Values from experiment

formula & method & volume of the unit cell [Å³] \\
\hline
CuH6C4PO4 (P21/c, Z = 4, 90 K, diffraction) & experiment & 601.6 \\
MnFeH4O2F5 (Imma, 52 atoms per cell, diffraction) & experiment & 555 \\
CsB5O8 (Pbca, 112 atoms per cell, diffraction) & experiment & 1570 \\
FeO (rock-salt, Fm-3m, 8 atoms per cell) & experiment & 79.51 \\
As (A7, R-3m, 6 atoms per cell, hexagonal axes) & experiment & 127.9 \\
Nd2Re3Si5 (P4/mnc, Z = 4, diffraction) & experiment & 683.9 \\
Ge2Sb2Te5 (hexagonal, P-3m1, Z = 1) & experiment & 266.5 \\
Sr (fcc, Fm-3m, 4 atoms per cell, 293 K) & experiment & 225.9 \\
CaGaGe (P63/mmc, Z = 4, diffraction) & experiment & 267.7 \\
Tl4CrI6 (α, P4/mnc, Z = 2, 293 K, neutron powder diffraction) & experiment & 805.7 \\
Ta3O7F (Cmmm, Z = 2) & experiment & 265.6 \\
Ti(CoO2)2 (alloy, Fd-3m, 56 atoms per cell, 1.6 K, neutron powder diffraction) & experiment & 601.5 \\
MgIn (β'', L10, P4/mmm, Z = 1, approximate composition, stable below about 300 C) & experiment & 45.98 \\
AgInTe2 (chalcopyrite, I-42d, 16 atoms per cell) & experiment & 518.3 \\
NaZr2(AsO4)3 (R-3c, hexagonal axes, 108 atoms per cell, powder X-ray diffraction) & experiment & 1676 \\
Na3V(PO3)3N (cubic, P213, Z = 4) & experiment & 842.6 \\